We ran PET-OMat-S (machine-learned potential) on MgTiZrPd (Cmm2) and found that its volume is 19.0 Å³ per atom.
When Ti4N3 (I4/mmm) (pressure: 5 GPa) is calculated with GFN1-xTB (tight binding), the volume is 10.3 Å³ per atom.
We ran r2SCAN on GdPd2Ag (P4/mmm) and found that its volume is 18.2 Å³ per atom.
We ran r2SCAN+rVV10 on Cs5SnAs2P (P21/c) and found that its volume is 38.5 Å³ per atom.
We ran OFR2 on Mg5ZnO6 (R32) and found that its volume is 11.0 Å³ per atom.
When HfRu2Ga (P4/mmm) is calculated with rSCAN, the volume is 15.1 Å³ per atom.
When LaTaN2O (Fmmm) (-0.75% biaxial strain in the (001) plane) is calculated with HSE06, the volume is 12.9 Å³ per atom.
When RbPa(BO3)2 (C2/c) is calculated with r2SCAN, the volume is 15.2 Å³ per atom.
We ran r2SCAN+rVV10 on Ag3TeS (P-1) and found that its volume is 21.8 Å³ per atom.
We ran r2SCAN on Na4TeO5 (P-1) and found that its volume is 12.1 Å³ per atom. Experiment gives it a volume of 11.88 Å³/atom (diffraction).
When Tm2Fe17C3 (R-3m) is calculated with r2SCAN, the volume is 12.3 Å³ per atom.
We ran r2SCAN+D3(BJ) on Y2SnN (R-3m) and found that its volume is 20.5 Å³ per atom.
When YRhSe3 (Pnma) (spin-restricted) is calculated with r2SCAN+rVV10, the volume is 20.6 Å³ per atom.
When Hf5Al4 (P63/mcm) is calculated with PBEsol, the volume is 18.7 Å³ per atom.
When MnFe6Al5 (Cmmm) (ε_biax = -2% in the (001) plane) is calculated with MACE-MPA-0 (machine-learned potential), the volume is 11.7 Å³ per atom.
We ran HISS+SOC on CdHg3Te4 (I-42m) (ε_biax = +1% in the (100) plane) and found that its volume is 34.6 Å³ per atom.